r2SCAN meta-GGA run on B33 HfNi (space group Cmcm) finished: D_calc = 12.32 g/cm³, formation energy ΔEcp relative to the most competing phases = -76 meV atom⁻¹, cohesive energy (E_coh) = 6.01 eV/atom, N(EF) = 0.56 per eV per atom
GW (G0W0 from PBE) run on wurtzite BP (space group P6₃mc) finished: theoretical energy band gap = 1.7 eV; vs experimental value: BP (F-43m): band gap = 2.0 eV (300 K)
r²SCAN+U run on Mn₃O₅ (space group Cmcm) finished: D_calc = 4.58 g/cm³, N(EF) = 0.241 per eV per atom
r2SCAN meta-GGA run on cubic KCoF₃ finished: maximum local moment m_max = 2.58 μ_B, saturation magnetic polarisation Js = 0.00 T; vs experimental value: ordered moment = 3.3 μB (perovskite, for Co)
r²SCAN+rVV10 run on MgIn₂Se₄ (space group I4̄2m) finished: volume = 28 Å³ per atom
DFT (PBE) run on K₂NiBi₂ (space group Cmcm) finished: D_calc = 5.43 g/cm³, formation energy ΔEcp relative to the most competing phases = 69 meV atom⁻¹, cohesive energy (E_coh) = 2.54 eV/atom, N(EF) = 0.314 per eV per atom
PBE+D3(BJ) run on MoPI (space group P63mc), sheet, 1 layer finished: energy of cleavage = 1.2 J/m^2
VASP (PBEsol with hybrid band edges) run on WSe2, doped with 10^20.7 cm⁻³ Nb, grown at 1100 °C with anion share 0.35 and 10^0 bar of hydrogen finished: log₁₀ of the valence-band hole concentration in cm⁻³ = 20.66, log₁₀(solubility/cm⁻³) = 20.93, supersaturation expressed as a chemical potential difference = -0.130 eV